Calculated properties

With DFT (r2SCAN), we obtain for a (110)-oriented CaHfO3 surface (space group I4/mcm) a surface formation energy of 1.19 J/m².

With BLYP, we obtain for beta-HfB2O5 a formation energy of -2.87 eV per atom.

Calculations on a (11-1)-oriented Cu2Ga2SeS3 surface (space group C2) (GaS2-terminated, with Cu beneath, from the bulk band edges) with hybrid DFT (HSE06) yield a valence band maximum below the vacuum level of 5.93 eV.

With r2SCAN + spin-orbit coupling, we obtain for electrons in the conduction band of Rb2AgPS4 (space group P-1) a max. power factor/τ (T = 300 K) of 11 ×10¹⁰ W/(m K² s), a max. power factor/τ (T = 600 K) of 21 ×10¹⁰ W/(m K² s) and a max. power factor/τ (T = 900 K) of 29 ×10¹⁰ W/(m K² s).

Calculations on ScGaNb2O8 (space group P-1) (+4.5% biaxial strain in the (010) plane) with DFT (r2SCAN) yield an average volume per atom of 11.7 Å^3/atom.

With DFT (r2SCAN), we obtain for Sc6Ru5Ag (space group Immm) a Fermi-level density of states of 0.55 per eV per atom.

Calculations on Ni12CuB5 (space group Immm) with DFT (r2SCAN) yield a Ni 3d PDOS at EF (states/eV/Ni atom) of 0.55, a Cu 3d PDOS at EF (states/eV/Cu atom) of 0.16 and a B 2p PDOS at EF (states/eV/B atom) of 0.19.

Calculations on wurtzite GaN ((10-10)-plane biaxial strain: +2%, cell clamped out of plane) with DFT (PBEsol) yield a strain energy per atom of 11.28 meV/atom and an average in-plane stress (tensile positive) of 8.388 GPa.

Calculations on Ba2ZrWO6 (space group I4/mmm) with r2SCAN+U yield an oxygen 2p occupation number per atom of 5.0 and a barycentre of the filled part of the O 2p band referenced to the valence band edge Ev of -4.07 eV.

With r2SCAN+rVV10, we obtain for Cs2NbCl2F4 (space group C2/m) a mh* (⊥ bc plane) of 14 m0, a mh* (∥ c) of 36 m0 and a mh* along b of 47 m0.

Calculations on electrons in CaZn(SO4)2 (space group C2/m) with r2SCAN + spin-orbit coupling yield a Seebeck coefficient (1e+18 cm⁻³ doping, 900 K) of -561 uV/K, a Seebeck coefficient (1e+19 cm⁻³ doping, 900 K) of -364 uV/K and a Seebeck coefficient (1e+20 cm⁻³ doping, 900 K) of -178 uV/K.

Calculations on a Se substitutional on P (Se_P) in Ba2GeP2 (space group P21/c) (Wyckoff site 4e at 0.24, 0.6, 0.66, growth conditions giving the lowest defect formation energy) with r2SCAN+rVV10 with HSE06 band edges yield a defect formation energy of the +1 charge state for EF at the valence band edge of 0.65 eV and a defect formation energy of the -1 charge state for EF at the valence band edge of 2.23 eV.

Calculations on MnC2N2S2 (space group C2/m) (two-up, one-down spin sequence) with DFT-LDA yield a net spin moment of 0.24 Bohr magnetons per atom.

With DFT (r2SCAN), we obtain for Hf2Ti3N4 (space group P-3m1) (remark: metallic, and in good metals electrons carry most of the heat) a κe at 300 K (Wiedemann–Franz, PBEsol) of 17 W m⁻¹ K⁻¹, a Pugh's ratio B/G of 1.69, a P-wave velocity VP of 6.95 km s⁻¹, a speed of sound (transverse waves) of 3.99 km s⁻¹, a Debye velocity of 4.44 km s⁻¹, a TD of 586 K and a minimum lattice thermal conductivity of 1.6 W m⁻¹ K⁻¹.

With DFT (r2SCAN), we obtain for quadruple perovskite AgCu3V4O12 a spin polarisation P(EF) of -100 %.

With revPBE, we obtain for Cs2W3O9(TeO3) (space group P63) a lattice parameter a of 7.452 angstrom and a c of 13.513 angstrom. Experiment gives it a = 7.328, c = 12.408 Å (296 K, diffraction).

With r2SCAN+DMFT at 600 K with a fixed double counting, paramagnetic, we obtain for Fe2IrGa (space group F-43m) (double counting: fixed, kelvin: 600) an Eg (DMFT, paramagnetic) of 0.0 eV, a largest long-time local moment (z component, paramagnetic DMFT) of 2.53 μB and a largest single-axis instantaneous local moment from dynamical mean-field theory of 2.78 μB.

With DFT (r2SCAN), we obtain for V2TaSn (space group Cmcm) ((001)-plane biaxial strain: -2.25%, cell clamped out of plane) a DOS within ~0.2 eV of EF of 0.773 states/eV per atom, a strain energy per atom of 21.18 meV/atom and an average in-plane stress (tensile positive) of -9.784 GPa.

With DFT (r2SCAN), we obtain for Hf3MnIr2 (space group P4/mmm) a σ_abs/V for a small spherical nanoparticle in water at λ = 400–700 nm of 11 μm²/μm³ and a σ_abs/V for a small spherical nanoparticle in water at λ = 700–1350 nm of 6.1 μm²/μm³.

With SevenNet-0 (machine-learned potential), we obtain for YSc2Al2N5 (space group R3m) (-2% equibiaxial strain in (0001)) an average volume per atom of 10.7 Å^3/atom.

With rVV10, we obtain for C2H4N2NiSe4 (space group P21/c) (remark: doubtful) a harmonic mean of the directional hole effective masses of 3.248 m0.

With r2SCAN+U, we obtain for Mn2HfSnO6 (space group R3) a logarithmic volume derivative of the magnetic moment of 0.09 and a bulk modulus B of 183 GPa.

Calculations on C12H12FeN10O2 (space group P21/c) with r2SCAN+rVV10 yield an effective hole mass along a direction 2° from the a axis of 39 m0.

Calculations on PtGa2GeS4 (space group P1) with DFT (r2SCAN) yield a ρ of 5.75 g/cm3, a signed distance to the hull of all other phases (positive above) of 92 meV/atom and a cohesive energy per atom of 4.05 eV per atom.

Calculations on Nb6RhPd (space group Pm-3) with DFT (r2SCAN) yield a σ_abs/V for a small spherical nanoparticle in water at λ = 400–700 nm of 9.6 μm²/μm³ and a σ_abs/V for a small spherical nanoparticle in water at λ = 700–1350 nm of 2.7 μm²/μm³.

With r2SCAN+rVV10, we obtain for La12Co5Ni (space group C2/m) a Fermi-level density of states of 0.96 per eV per atom.

With DFT (r2SCAN), we obtain for Ag2Mg(CO3)2 (space group C2/m) a DOS effective mass md* of the conduction band of 0.53 m0, a conduction-band effective DOS at 300 K of 9.7e+18 per cm³, an E_CB2 − E_CB1 of 2.78 eV, an effective mass (holes) of 2.6 m0, an effective hole mass for density of states calculations of 4.7 m0 and an effective density of states at the valence band edge at 300 K of 2.5e+20 per cm³.

With SCAN+rVV10, we obtain for Nb3VSn2 (space group Amm2) (same cell size and shape as HfNb3Sn2) a DOS within ~0.2 eV of EF of 0.486 states/eV per atom.

Calculations on CrNbS5 (space group P21/m) (at 300 K) with r2SCAN+rVV10 (remark: metallic, and in good metals electrons carry most of the heat; the lattice part leaves out scattering by electrons, so may be too high) yield a lattice thermal conductivity (κl) along [100] of 3.1 W m⁻¹ K⁻¹, a b-direction phonon thermal conductivity kph of 16 W m⁻¹ K⁻¹ and a c-axis lattice thermal conductivity of 5.6 W m⁻¹ K⁻¹.

Calculations on ZnTi(SO4)3 (space group R3c) with DFT (r2SCAN) yield an average Bader volume of Zn of 8.7 Å^3, an average Bader volume of Ti of 6.9 Å^3, an average Bader volume of S of 3.4 Å^3 and an average Bader volume of O of 15.6 Å^3.

With DFT (r2SCAN), we obtain for Ga2Ti7O6 (space group C2/m) a Ga 4s PDOS at EF (states/eV/Ga atom) of 0.012, a Ga 4p PDOS at EF (states/eV/Ga atom) of 0.079, a Ti 3d PDOS at EF (states/eV/Ti atom) of 0.63 and an O 2p PDOS at EF (states/eV/O atom) of 0.043.

With DFT (r2SCAN), we obtain for a (011)-oriented MnP-type PtSi surface a work function of 4.97 eV. Experimentally, PtSi (Pnma) has a work function of 4.97 eV.